Simulation summary

| Compound | Space group | System | Functional | Remark | Result | experimental value |
|---|---|---|---|---|---|---|
| ZnO | R3m | - | HSE | - | theoretical smallest direct gap 2.459 eV | ZnO (P63mc): band gap = 3.2 eV (300 K) |
| ZrTiPtS6 (zirconium titanium platinum sulfide) | P3m1, no. 156 | - | HSE06+D3(BJ) | - | theoretical smallest direct gap 0.817 eV; hole mass (harmonic mean over directions) 0.628 m_e; shear modulus (Hill average) 39.06 GPa; Young's modulus (Hill average) 94.24 GPa; elastic constant C11 177.8 GPa; elastic constant C12 41.19 GPa | - |
| K2Pb2AsP | R3m, no. 160 | - | GW (G0W0 from PBE) | - | theoretical smallest direct gap 0.648 eV | - |
| AlInTeS5 | P1 | on the lattice of InGaTeS5 | DD-RSH-CAM+SOC | - | theoretical smallest direct gap 3.186 eV | - |
| Ge2STe | R3m, no. 160 | at 6 GPa | r2SCAN0 | - | theoretical smallest direct gap 0.797 eV | - |
| GeAsSe | Pnna, no. 52 | +3% biaxial strain in the (001) plane | DD-PBE0 | - | theoretical smallest direct gap 1.742 eV | - |
| InGaAl2O6 | R3m | - | evGW@r2SCAN | - | theoretical smallest direct gap 5.050 eV | - |
| InSbGeTe4 | R3m, no. 160 | +2% biaxial strain in the (0001) plane | SCAN | - | theoretical smallest direct gap 0.568 eV | - |
| BaSn2 intermetallic | Pnma, no. 62 | - | GGA-PBEsol | doubtful: the gap is so narrow that the bands may be crossed or inverted | theoretical smallest direct gap 0.298 eV | - |
| NaBC | P63/mmc, no. 194 | - | HSE | - | theoretical smallest direct gap 1.831 eV | - |
| GaAl2As3 | C222 | - | HSE | - | theoretical smallest direct gap 2.105 eV | - |
| C4H6Cl10Si4 | P-1, no. 2 | - | HSE06+D3 | - | theoretical smallest direct gap 6.516 eV | - |
| Al3BNP3(010) | Cm, no. 8 | 7.0 Å film | HSE | - | theoretical smallest direct gap 1.954 eV | - |
| C4H8I4Sn | P-421c, no. 114 | at 4.5 GPa | HSE06+D3(BJ) | - | theoretical smallest direct gap 3.909 eV | - |
| Pb6S5Te | C2/m | - | r2SCAN-L | - | theoretical smallest direct gap 0.727 eV | - |
| MgCd2Hg2Te5 (magnesium cadmium mercury telluride) | I-4m2, no. 119 | -1% uniaxial strain along [001] | r2SCANh | - | theoretical smallest direct gap 1.058 eV | - |
| chalcopyrite CuBSe2 | - | +3% uniaxial strain along [110], other dimensions held | r²SCAN | - | theoretical smallest direct gap 1.674 eV | - |
| caesium hexachloroniobate(V) (CsNbCl6) | R-3, no. 148 | at 8 GPa | GGA-PBEsol | - | theoretical smallest direct gap 2.080 eV | - |
| Ba4H4At3I | I4mm, no. 107 | - | HSE | - | theoretical smallest direct gap 3.586 eV | - |
| MgZnSSe | Pmm2, no. 25 | at 0.5 GPa | TASK | - | theoretical smallest direct gap 3.835 eV | - |
| pentaerythritol (C5H12O4) | - | - | HSE | - | theoretical smallest direct gap 6.984 eV; hole mass (harmonic mean over directions) 2.741 m_e | - |
| niobia (Nb2O5) | Pmmn, no. 59 | - | DD-RSH-CAM | - | theoretical smallest direct gap 5.379 eV | Nb2O5 (orthorhombic T-phase, Pbam): band gap = 3.42 eV (powder, UV-vis spectroscopy) |
| Zn4TeSSe2 | Cm, no. 8 | - | PBEsol+U | - | theoretical smallest direct gap 1.067 eV | - |
| BaCaAl4O8 (barium calcium aluminum oxide) | Pm, no. 6 | -2.25% biaxial strain in the (100) plane, other dimensions held | LDA | - | theoretical smallest direct gap 4.442 eV | - |